Computed values

HISS gives the (110) surface of Sr3CaS4 (space group P4/mmm) (14.7 Å film) a surface electron affinity χ of 1.59 eV.
r2SCAN+rVV10 gives orthorhombic barium calcium zinc phosphide BaCaZnP2 (space group Cmc2_1, orthorhombic) a lattice vibrational free energy at 50 K of 32 meV per atom, a lattice vibrational free energy at 100 K of 28 meV per atom, a lattice vibrational free energy at 200 K of 10 meV per atom, a lattice vibrational free energy at 298 K of -20 meV per atom, a lattice vibrational free energy at 600 K of -152 meV per atom and a lattice vibrational free energy at 1000 K of -387 meV per atom.
r2SCAN+D3(BJ) gives trigonal NbSn2S2Se4 (space group P3m1, trigonal) (biaxial ε_∥ = -1.2%, (0001) plane) a unit-cell parameter a of 3.560 Å, a c of 19.18 Å, a ρ_calc of 5.605 g/cm3, an average nearest-neighbour interatomic distance of 2.642 Å, a d_min(Se–first shell) of 2.690 Å and a d_max from Se to its first coordination shell of 3.497 Å.
r²SCAN predicts that hexagonal intermetallic YMg6Zr (space group P-6m2, hexagonal) has a σ_abs/V for a small spherical nanoparticle in water at λ = 400–700 nm of 18 μm²/μm³ and a σ_abs/V for a small spherical nanoparticle in water at λ = 700–1350 nm of 5.6 μm²/μm³.
LDA gives cubic thallium hexachlorostannate (space group Fm-3m, cubic) (biaxial ε_∥ = +1.5%, (001) plane) a calculated VBM–CBM gap of 1.97 eV.
r2SCAN+SOC gives LiMgLa2Au4Zn4 (space group C2/m) (remark: doubtful: it includes the strain energy of another functional's geometry) a formation enthalpy of -0.62 eV atom⁻¹.
r2SCAN+U+rVV10 gives CdCl2-type manganous chloride (temp. 300 K) an a-axis κ_ph within one 100 nm crystallite of 4.4 W m-1 K-1, a lattice thermal conductivity along the b axis within a single 100 nm grain of 4.4 W m-1 K-1 and a grain-interior phonon thermal conductivity parallel to c at 100 nm grain size of 0.73 W m-1 K-1.
r2SCAN+rVV10 gives P6_3/mmc Re(0001) on top of P6_3/mmc Nb4AlC3(0001) an ideal work of separation (W_sep) of 5.18 J m-2, a d_min (film–substrate) of 2.65 Å and a contact potential difference V_CPD of 0.60 eV.
LDA gives indium incorporated on the silicon sublattice in tetragonal cadmium silicon diarsenide (space group P-4m2, tetragonal) (1 in every 8 substituted) a density of states N(E) averaged over approximately E_F ± 0.4 eV of 0.260 states/eV per atom.
PBEsol gives monoclinic intermetallic Au7Al3 (space group C2/m, monoclinic) a ρ_calc of 14.56 g/cm3, a unit-cell parameter a of 14.00 Å, a c of 5.640 Å and a mean radius of the first coordination shell around the gold site of 2.935 Å.
r2SCAN with HSE06 band edges gives vanadium incorporated on the titanium sublattice in tetragonal Sm2Ti2O5S2 (space group I4/mmm, tetragonal) a zero-phonon transition energy for hole capture by the q = -1 defect of 1.22 eV, a relaxation energy for hole capture in charge state -1 of 0.70 eV, an average phonon energy for hole capture in charge state -1 of 79 meV, a lower-bound estimate of the Huang–Rhys parameter S for hole trapping in charge state -1 of 8.9 and a classical barrier for nonradiative hole capture in charge state -1 of 0.10 eV.
HSE06 predicts that rhombohedral nickel orthovanadate (space group R-3m, rhombohedral) has a maximum atomic magnetic moment μ_max of 1.71 μ_B, a volume magnetization μ_0M of 0.00 T and an energy by which FM order is favored over the best competing order of -2 meV per magnetic atom. When Ni3V2O8 (Cmce) is measured, the ordered moment is 2.4 μB (single crystal, for Ni, 0.1 K, single-crystal neutron diffraction).
PET-OMAD-S (machine-learned potential) gives orthorhombic ordered AlP0.5As0.5 (space group Pmn2_1, orthorhombic) a B_0 of 75 GPa.
r2SCAN with HSE06 band edges predicts that interstitial chlorine in hexagonal calcium hydroxide chloride (space group P6_3mc, hexagonal) (under the most favorable growth conditions for the defect) has a formation energy in the +1 charge state with the Fermi level at the valence band maximum of 1.12 eV, a formation energy in the 0 charge state with the Fermi level at the valence band maximum of 2.96 eV and a formation energy in the -1 charge state with the Fermi level at the valence band maximum of 5.17 eV.
HSE06 gives CsPO3 (space group Pnma) a calculated VBM–CBM gap of 6.54 eV.
r²SCAN gives orthorhombic titanium rhodium germanide Ti2Rh5Ge (space group Pbam, orthorhombic) a germanium 4p occupation number per atom of 2.9 and a barycentre of the filled part of the Ge 4p band referenced to the Fermi energy of -4.44 eV.